According to PET-MAD, anharmonic (SCPH), at 300 K, on a structure that the potential relaxed and DFT didn't, CaCuInP2 (P3m1) (temperature: 300) has a volume at 300 K by SCPH in a learned potential of 20.93 Å³ per atom and a vibrational entropy at 300 K by SCPH in a learned potential of 159.0 J/(mol K).
At the PET-OMAD-S (machine-learned potential) level, tetragonal GaBAs<sub>2</sub> (P-4m2) shows a lowest optical phonon at the zone centre (negative if imaginary) of 106.5 cm⁻¹, a mean linear thermal expansion coefficient at 300 K of 5.755 10⁻⁶/K, a thermal expansion coefficient across the c axis at 300 K of 5.001 10⁻⁶/K, a thermal expansion coefficient along the c axis at 300 K of 7.264 10⁻⁶/K, a mean Grüneisen parameter at 300 K of 0.809 and a heat capacity at constant pressure at 300 K of 84.72 J/(mol K).
At the PET-OMAD-S (machine-learned potential) level, InAl3P4 (R3m) shows a lowest optical phonon at the zone centre (negative if imaginary) of 52.54 cm⁻¹, a mean linear thermal expansion coefficient at 300 K of 3.421 10⁻⁶/K, a mean Grüneisen parameter at 300 K of 0.487, a heat capacity at constant pressure at 300 K of 170.40 J/(mol K) and an entropy at 298.15 K of 192.96 J/(mol K).
According to PBEsol, quasi-harmonic to first order, at constant pressure, with the electrons' part, if any, cubic BaRhP (P2<sub>1</sub>3) has a heat capacity at constant pressure at 300 K by PBEsol of 70.8 J/(mol K).
At the DFT (PBEsol) level, trigonal Cd<sub>3</sub>Se<sub>2</sub>Te (P-3m1) shows a lowest optical phonon at the zone centre (negative if imaginary) of 42.95 cm⁻¹, a mean linear thermal expansion coefficient at 300 K of 21.74 10⁻⁶/K, a mean Grüneisen parameter at 300 K of 2.502, a heat capacity at constant pressure at 300 K of 155.22 J/(mol K) and an entropy at 298.15 K of 284.70 J/(mol K).
At the DFT (PBEsol) level, orthorhombic ScNi<sub>2</sub>Si<sub>2</sub> (Fmmm) shows a mean linear thermal expansion coefficient at 300 K of 10.04 10⁻⁶/K, a mean Grüneisen parameter at 300 K of 1.691, a heat capacity at constant pressure at 300 K of 112.45 J/(mol K) and an entropy at 298.15 K of 121.50 J/(mol K).
According to PET-OMAD-S (machine-learned potential), orthorhombic Hf<sub>2</sub>TiC<sub>3</sub> (Immm) has a lowest optical phonon at the zone centre (negative if imaginary) of 148.8 cm⁻¹, a mean linear thermal expansion coefficient at 300 K of 6.433 10⁻⁶/K, a mean Grüneisen parameter at 300 K of 1.648, a heat capacity at constant pressure at 300 K of 113.40 J/(mol K) and an entropy at 298.15 K of 112.32 J/(mol K).
At the a learned potential, quasi-harmonic to first order, at constant pressure, on a structure that the potential relaxed and DFT didn't level, orthorhombic Li<sub>3</sub>FeO<sub>4</sub> (Cmmm) shows a heat capacity at constant pressure at 300 K by a learned potential of 152.0 J/(mol K).
At the PET-MAD, harmonic (on a structure that the potential relaxed and DFT didn't) level, Li8SrSi (R-3m) (element: Sr) shows a ratio of the lowest phonon gap's upper edge to its lower (1 if there is no gap) by a learned potential of 1.04, a zero-point energy by a learned potential of 44.4 meV per atom, a vibrational entropy at 298 K by a learned potential of 274 J/(mol K), a harmonic heat capacity at 298 K by a learned potential of 219 J/(mol K) and a mean frequency of Sr's vibrations by a learned potential of 73 cm⁻¹.
At the a learned potential, harmonic, on a structure that the potential relaxed and DFT didn't level, Lu2MgSe4 (Imma) (element: Mg) shows a ratio of the lowest phonon gap's upper edge to its lower (1 if there is no gap) by a learned potential of 1, a zero-point energy by a learned potential of 25.8 meV per atom, a vibrational entropy at 298 K by a learned potential of 264.6 J/(mol K), a mean frequency of Mg's vibrations by a learned potential of 184 cm⁻¹ and a root-mean-square displacement of Mg along one axis at 298 K by a learned potential of 0.117 Å.
At the DFT (PBEsol) level, trigonal NiAl<sub>2</sub> (P-3m1) shows a lowest optical phonon at the zone centre (negative if imaginary) of 171.0 cm⁻¹, a mean linear thermal expansion coefficient at 300 K of 13.65 10⁻⁶/K, a thermal expansion coefficient across the c axis at 300 K of 16.29 10⁻⁶/K, a thermal expansion coefficient along the c axis at 300 K of 8.357 10⁻⁶/K, a mean Grüneisen parameter at 300 K of 1.774 and a heat capacity at constant pressure at 300 K of 69.15 J/(mol K).
At the DFT (PBEsol) level, tetragonal GaBP<sub>2</sub> (P-4m2) shows a mean linear thermal expansion coefficient at 300 K of 4.312 10⁻⁶/K, a mean Grüneisen parameter at 300 K of 0.739, a heat capacity at constant pressure at 300 K of 76.64 J/(mol K) and an entropy at 298.15 K of 73.24 J/(mol K).
At the DFT (PBEsol) level, cubic YCd (Pm-3m) shows a mean linear thermal expansion coefficient at 300 K of 12.32 10⁻⁶/K, a mean Grüneisen parameter at 300 K of 1.428, a heat capacity at constant pressure at 300 K of 51.06 J/(mol K) and an entropy at 298.15 K of 91.20 J/(mol K).
At the PET-OMat, anharmonic (SCPH), at 300 K, on a structure that the potential relaxed and DFT didn't level, cubic ThO<sub>2</sub> (Fm-3m) (temperature: 300) shows a volume at 300 K by SCPH in a learned potential of 14.94 Å³ per atom and a vibrational entropy at 300 K by SCPH in a learned potential of 68.1 J/(mol K). Experiment gives it a volume of 14.57 Å³/atom (diffraction) and a standard entropy of 65.2 J/(mol K) (cubic, 298 K).
At the PET-OMAD-S (machine-learned potential) level, tetragonal YAu<sub>2</sub> (I4/mmm) shows a lowest optical phonon at the zone centre (negative if imaginary) of 80.98 cm⁻¹, a mean linear thermal expansion coefficient at 300 K of 14.27 10⁻⁶/K, a thermal expansion coefficient across the c axis at 300 K of 15.19 10⁻⁶/K, a thermal expansion coefficient along the c axis at 300 K of 12.41 10⁻⁶/K, a mean Grüneisen parameter at 300 K of 2.257 and a heat capacity at constant pressure at 300 K of 75.18 J/(mol K).
According to PET-MAD, quasi-harmonic to first order, at constant pressure (on a structure that the potential relaxed and DFT didn't), tetragonal LuTh<sub>2</sub>H<sub>6</sub> (I4/mmm) has a heat capacity at constant pressure at 300 K by a learned potential of 108.0 J/(mol K).
According to DFT (PBEsol), trigonal LuCuS<sub>2</sub> (P3m1) has an entropy at 298.15 K of 128.92 J/(mol K).
At the PET-OMAD-S (machine-learned potential) level, Mg4TlAg3 (Im-3m) shows a mean linear thermal expansion coefficient at 300 K of 26.22 10⁻⁶/K, a mean Grüneisen parameter at 300 K of 2.214, a heat capacity at constant pressure at 300 K of 200.72 J/(mol K) and an entropy at 298.15 K of 324.56 J/(mol K).
At the PBEsol, quasi-harmonic to first order, at constant pressure, with the electrons' part, if any level, TaPtSi (Pnma) shows a heat capacity at constant pressure at 300 K by PBEsol of 70.2 J/(mol K).
According to DFT (PBEsol), B2 MgSc has a mean linear thermal expansion coefficient at 300 K of 14.21 10⁻⁶/K, a mean Grüneisen parameter at 300 K of 1.256, a heat capacity at constant pressure at 300 K of 49.00 J/(mol K) and an entropy at 298.15 K of 64.12 J/(mol K).
According to DFT (PBEsol), B19 AuCd (Pmma) has a mean linear thermal expansion coefficient at 300 K of 21.24 10⁻⁶/K, a mean Grüneisen parameter at 300 K of 3.305, a heat capacity at constant pressure at 300 K of 52.54 J/(mol K) and an entropy at 298.15 K of 97.92 J/(mol K). As measured, AuCd (phase not stated) has a standard entropy of 23.9 cal/(mol K) (298.15 K). As measured, AuCd (phase not stated) has a linear thermal expansion coefficient of 18.9 10⁻⁶/K (293 K).
At the DFT (PBEsol) level, Ti (Fm-3m) shows a mean linear thermal expansion coefficient at 300 K of 8.058 10⁻⁶/K, a mean Grüneisen parameter at 300 K of 1.113, a heat capacity at constant pressure at 300 K of 25.05 J/(mol K) and an entropy at 298.15 K of 34.77 J/(mol K). Measurements on Ti (P63/mmc) find a linear thermal expansion coefficient of 8.9 10⁻⁶/K (273 to 373 K), a Grüneisen parameter of 1.2 and a heat capacity of 25.02 J/(mol K) (298.15 K). Measurements on Ti (α, P63/mmc) find a standard entropy of 7.24 cal/(mol K) (298 K).
According to PET-OMAD, anharmonic (SCPH), at 300 K, on a structure that the potential relaxed and DFT didn't, rhombohedral Mo<sub>2</sub>NH (R-3m) (temperature: 300) has a volume at 300 K by SCPH in a learned potential of 9.19 Å³ per atom and a vibrational entropy at 300 K by SCPH in a learned potential of 60.0 J/(mol K).
According to DFT (PBEsol), cubic ordered Hf<sub>0.25</sub>Zr<sub>0.75</sub>N (Pm-3m) has a mean linear thermal expansion coefficient at 300 K of 6.093 10⁻⁶/K, a mean Grüneisen parameter at 300 K of 1.784, a heat capacity at constant pressure at 300 K of 40.06 J/(mol K) and an entropy at 298.15 K of 39.32 J/(mol K).
At the DFT (PBEsol) level, trigonal Ru<sub>2</sub>Cu (P-3m1) shows a lowest optical phonon at the zone centre (negative if imaginary) of 109.5 cm⁻¹, a mean linear thermal expansion coefficient at 300 K of 8.322 10⁻⁶/K, a thermal expansion coefficient across the c axis at 300 K of 8.184 10⁻⁶/K, a thermal expansion coefficient along the c axis at 300 K of 8.598 10⁻⁶/K, a mean Grüneisen parameter at 300 K of 2.048 and a heat capacity at constant pressure at 300 K of 73.77 J/(mol K).
At the PET-OMAD-S (machine-learned potential) level, cubic Li<sub>2</sub>AuGa (F-43m) shows a lowest optical phonon at the zone centre (negative if imaginary) of 133.7 cm⁻¹, a mean linear thermal expansion coefficient at 300 K of 21.74 10⁻⁶/K, a mean Grüneisen parameter at 300 K of 1.721, a heat capacity at constant pressure at 300 K of 91.88 J/(mol K) and an entropy at 298.15 K of 123.24 J/(mol K).
At the a learned potential, harmonic, at constant volume, on a structure that the potential relaxed and DFT didn't level, Li2WO4·H2O (P21) shows a harmonic heat capacity at 298 K by a learned potential of 161 J/(mol K).
At the DFT (PBEsol) level, Os (P63/mmc) shows a lowest optical phonon at the zone centre (negative if imaginary) of 168.7 cm⁻¹, a mean linear thermal expansion coefficient at 300 K of 4.717 10⁻⁶/K, a thermal expansion coefficient across the c axis at 300 K of 4.301 10⁻⁶/K, a thermal expansion coefficient along the c axis at 300 K of 5.548 10⁻⁶/K, a mean Grüneisen parameter at 300 K of 2.192 and a heat capacity at constant pressure at 300 K of 24.21 J/(mol K). Measurements on Os (P63/mmc) find a linear thermal expansion coefficient of 4.6 10⁻⁶/K (hcp, 273 to 373 K), a linear thermal expansion coefficient of 4.9 10⁻⁶/K (hcp, in the basal plane), a linear thermal expansion coefficient of 5.75 10⁻⁶/K (hexagonal, along c, 298 K), a Grüneisen parameter of 2.1 (295 K, Grüneisen's first rule) and a heat capacity of 24.7 J/(mol K) (298.15 K, evaluated compilation).
At the PBEsol, harmonic, at constant volume level, NdPd2Ag5 (I4/mmm) shows a harmonic heat capacity at 298 K by PBEsol of 194.4 J/(mol K).
According to a learned potential, quasi-harmonic to first order, at constant pressure, on a structure that the potential relaxed and DFT didn't, tetragonal LiLa<sub>3</sub>Sb<sub>2</sub>Te<sub>2</sub> (P4/mmm) has a heat capacity at constant pressure at 300 K by a learned potential of 197.6 J/(mol K).
According to a learned potential, harmonic, at constant volume, on a structure that the potential relaxed and DFT didn't, rhombohedral ScBSe<sub>3</sub> (R-3c) (element: B) has a harmonic heat capacity at 298 K by a learned potential of 107.0 J/(mol K).
At the PET-OMAD-S (machine-learned potential) level, hexagonal WC shows a lowest optical phonon at the zone centre (negative if imaginary) of 626.9 cm⁻¹, a mean linear thermal expansion coefficient at 300 K of 3.686 10⁻⁶/K, a thermal expansion coefficient across the c axis at 300 K of 3.842 10⁻⁶/K, a thermal expansion coefficient along the c axis at 300 K of 3.375 10⁻⁶/K, a mean Grüneisen parameter at 300 K of 1.435 and a heat capacity at constant pressure at 300 K of 35.24 J/(mol K). In the lab, it shows a linear thermal expansion coefficient of 5 10⁻⁶/K (approximate), a linear thermal expansion coefficient of 5.2 10⁻⁶/K (hexagonal, in the basal plane, 273 to 2673 K), a linear thermal expansion coefficient of 4.2 10⁻⁶/K (along c) and a heat capacity of 8.45 cal/(mol K) (298 K).